{"formula": "YPTeS3", "sg": "P-1, No. 2", "xc": "r2SCAN+rVV10", "Pugh's ductility index (B/G)": 1.50, "compressional wave velocity [km s⁻¹]": 3.03, "shear-wave speed c_s [km s⁻¹]": 1.80, "average acoustic velocity [km s⁻¹]": 1.99, "T_Debye [K]": 198, "lower limit of lattice thermal conductivity [W/(m K)]": 0.41}
{"formula": "pyrochlore samarium zirconate", "xc": "DFT (r2SCAN)", "Pugh's ductility index (B/G)": 1.85, "compressional wave velocity [km s⁻¹]": 6.81, "shear-wave speed c_s [km s⁻¹]": 3.82, "average acoustic velocity [km s⁻¹]": 4.25, "T_Debye [K]": 530, "lower limit of lattice thermal conductivity [W/(m K)]": 1.4, "measured": "Debye temperature = 513.3 K (from elastic constants, ultrasonic pulse-echo)"}
{"formula": "Pd3Ni", "sg": "Pnnm, No. 58", "xc": "DFT (r2SCAN)", "remark": "metallic, and in good metals electrons carry most of the heat", "Pugh's ductility index (B/G)": 2.82, "compressional wave velocity [km s⁻¹]": 4.87, "shear-wave speed c_s [km s⁻¹]": 2.39, "average acoustic velocity [km s⁻¹]": 2.68, "T_Debye [K]": 330, "lower limit of lattice thermal conductivity [W/(m K)]": 0.92}
{"formula": "MnCs3O4", "sg": "Imm2, No. 44", "xc": "r2SCAN+U", "Pugh's ductility index (B/G)": 2.52, "compressional wave velocity [km s⁻¹]": 2.95, "shear-wave speed c_s [km s⁻¹]": 1.50, "average acoustic velocity [km s⁻¹]": 1.68, "T_Debye [K]": 175, "lower limit of lattice thermal conductivity [W/(m K)]": 0.40}
{"formula": "MoTa12O33", "sg": "C2, No. 5", "xc": "DFT (r2SCAN)", "Pugh's ductility index (B/G)": 2.38, "compressional wave velocity [km s⁻¹]": 6.35, "shear-wave speed c_s [km s⁻¹]": 3.30, "average acoustic velocity [km s⁻¹]": 3.69, "T_Debye [K]": 458, "lower limit of lattice thermal conductivity [W/(m K)]": 1.3}
{"formula": "LaAgO2", "sg": "R-3m", "xc": "DFT (r2SCAN)", "Pugh's ductility index (B/G)": 4.28, "compressional wave velocity [km s⁻¹]": 4.67, "shear-wave speed c_s [km s⁻¹]": 1.97, "average acoustic velocity [km s⁻¹]": 2.23, "T_Debye [K]": 247, "lower limit of lattice thermal conductivity [W/(m K)]": 0.66}
{"formula": "Zr2MnNi9", "sg": "P4/mmm", "xc": "DFT (r2SCAN)", "remark": "metallic, and in good metals electrons carry most of the heat", "Pugh's ductility index (B/G)": 2.08, "compressional wave velocity [km s⁻¹]": 5.91, "shear-wave speed c_s [km s⁻¹]": 3.20, "average acoustic velocity [km s⁻¹]": 3.57, "T_Debye [K]": 460, "lower limit of lattice thermal conductivity [W/(m K)]": 1.3}
{"formula": "Au6ScY", "sg": "Pmm2, No. 25", "xc": "DFT (r2SCAN)", "remark": "metallic, and in good metals electrons carry most of the heat", "Pugh's ductility index (B/G)": 3.54, "compressional wave velocity [km s⁻¹]": 3.41, "shear-wave speed c_s [km s⁻¹]": 1.54, "average acoustic velocity [km s⁻¹]": 1.74, "T_Debye [K]": 195, "lower limit of lattice thermal conductivity [W/(m K)]": 0.51}
{"formula": "cobalt monotelluride", "sg": "P4/nmm, No. 129", "xc": "r2SCAN+rVV10", "remark": "metallic, and in good metals electrons carry most of the heat", "Pugh's ductility index (B/G)": 1.31, "compressional wave velocity [km s⁻¹]": 2.98, "shear-wave speed c_s [km s⁻¹]": 1.83, "average acoustic velocity [km s⁻¹]": 2.02, "T_Debye [K]": 215, "lower limit of lattice thermal conductivity [W/(m K)]": 0.47}
{"formula": "CrCuGeS4", "sg": "Imma, No. 74", "xc": "DFT (r2SCAN)", "Pugh's ductility index (B/G)": 1.86, "compressional wave velocity [km s⁻¹]": 6.17, "shear-wave speed c_s [km s⁻¹]": 3.45, "average acoustic velocity [km s⁻¹]": 3.84, "T_Debye [K]": 441, "lower limit of lattice thermal conductivity [W/(m K)]": 1.1}
{"formula": "CoNiZn4", "sg": "Cmmm", "xc": "DFT (r2SCAN)", "remark": "metallic, and in good metals electrons carry most of the heat", "Pugh's ductility index (B/G)": 1.89, "compressional wave velocity [km s⁻¹]": 4.67, "shear-wave speed c_s [km s⁻¹]": 2.60, "average acoustic velocity [km s⁻¹]": 2.89, "T_Debye [K]": 353, "lower limit of lattice thermal conductivity [W/(m K)]": 0.92}
{"formula": "SrCaPt2Ga2", "sg": "P-3m1", "xc": "DFT (r2SCAN)", "remark": "metallic, and in good metals electrons carry most of the heat", "Pugh's ductility index (B/G)": 3.33, "compressional wave velocity [km s⁻¹]": 3.40, "shear-wave speed c_s [km s⁻¹]": 1.57, "average acoustic velocity [km s⁻¹]": 1.77, "T_Debye [K]": 187, "lower limit of lattice thermal conductivity [W/(m K)]": 0.46}
{"formula": "Pt2CuS4", "sg": "P2/m, No. 10", "xc": "DFT (r2SCAN)", "Pugh's ductility index (B/G)": 2.29, "compressional wave velocity [km s⁻¹]": 4.56, "shear-wave speed c_s [km s⁻¹]": 2.39, "average acoustic velocity [km s⁻¹]": 2.68, "T_Debye [K]": 305, "lower limit of lattice thermal conductivity [W/(m K)]": 0.76}
{"formula": "Al3Sc10Sb3", "sg": "P-62m, No. 189", "xc": "DFT (r2SCAN)", "remark": "metallic, and in good metals electrons carry most of the heat", "Pugh's ductility index (B/G)": 1.37, "compressional wave velocity [km s⁻¹]": 6.03, "shear-wave speed c_s [km s⁻¹]": 3.67, "average acoustic velocity [km s⁻¹]": 4.05, "T_Debye [K]": 428, "lower limit of lattice thermal conductivity [W/(m K)]": 0.94}
{"formula": "HfBaGe2O7", "sg": "C2, No. 5", "xc": "DFT (r2SCAN)", "Pugh's ductility index (B/G)": 2.11, "compressional wave velocity [km s⁻¹]": 5.51, "shear-wave speed c_s [km s⁻¹]": 2.97, "average acoustic velocity [km s⁻¹]": 3.31, "T_Debye [K]": 406, "lower limit of lattice thermal conductivity [W/(m K)]": 1.1}
{"formula": "RbCl3", "sg": "Pnma, No. 62", "xc": "r2SCAN+rVV10", "Pugh's ductility index (B/G)": 2.67, "compressional wave velocity [km s⁻¹]": 2.91, "shear-wave speed c_s [km s⁻¹]": 1.45, "average acoustic velocity [km s⁻¹]": 1.63, "T_Debye [K]": 158, "lower limit of lattice thermal conductivity [W/(m K)]": 0.34}
{"formula": "Rh2Pt3Se10", "sg": "P-3m1, No. 164", "xc": "r2SCAN+rVV10", "remark": "metallic, and in good metals electrons carry most of the heat", "Pugh's ductility index (B/G)": 1.87, "compressional wave velocity [km s⁻¹]": 3.30, "shear-wave speed c_s [km s⁻¹]": 1.84, "average acoustic velocity [km s⁻¹]": 2.05, "T_Debye [K]": 224, "lower limit of lattice thermal conductivity [W/(m K)]": 0.52}
{"formula": "Ga2ZnPtSc4", "sg": "R-3m, No. 166", "xc": "DFT (r2SCAN)", "remark": "metallic, and in good metals electrons carry most of the heat", "Pugh's ductility index (B/G)": 2.14, "compressional wave velocity [km s⁻¹]": 4.90, "shear-wave speed c_s [km s⁻¹]": 2.63, "average acoustic velocity [km s⁻¹]": 2.93, "T_Debye [K]": 331, "lower limit of lattice thermal conductivity [W/(m K)]": 0.81}
{"formula": "Ca2B2O5", "sg": "P212121", "xc": "DFT (r2SCAN)", "Pugh's ductility index (B/G)": 2.20, "compressional wave velocity [km s⁻¹]": 7.27, "shear-wave speed c_s [km s⁻¹]": 3.87, "average acoustic velocity [km s⁻¹]": 4.32, "T_Debye [K]": 562, "lower limit of lattice thermal conductivity [W/(m K)]": 1.6}
{"formula": "ScZr2Ni2", "sg": "C2/m", "xc": "DFT (r2SCAN)", "remark": "metallic, and in good metals electrons carry most of the heat", "Pugh's ductility index (B/G)": 3.27, "compressional wave velocity [km s⁻¹]": 4.94, "shear-wave speed c_s [km s⁻¹]": 2.30, "average acoustic velocity [km s⁻¹]": 2.59, "T_Debye [K]": 294, "lower limit of lattice thermal conductivity [W/(m K)]": 0.77}
{"formula": "Al2Pd8Si", "sg": "C2/m, No. 12", "xc": "DFT (r2SCAN)", "remark": "metallic, and in good metals electrons carry most of the heat", "Pugh's ductility index (B/G)": 3.82, "compressional wave velocity [km s⁻¹]": 4.81, "shear-wave speed c_s [km s⁻¹]": 2.12, "average acoustic velocity [km s⁻¹]": 2.39, "T_Debye [K]": 290, "lower limit of lattice thermal conductivity [W/(m K)]": 0.84}
{"formula": "CdYCsBr6", "sg": "P312, No. 149", "xc": "r2SCAN+rVV10", "Pugh's ductility index (B/G)": 3.01, "compressional wave velocity [km s⁻¹]": 2.32, "shear-wave speed c_s [km s⁻¹]": 1.11, "average acoustic velocity [km s⁻¹]": 1.25, "T_Debye [K]": 109, "lower limit of lattice thermal conductivity [W/(m K)]": 0.22}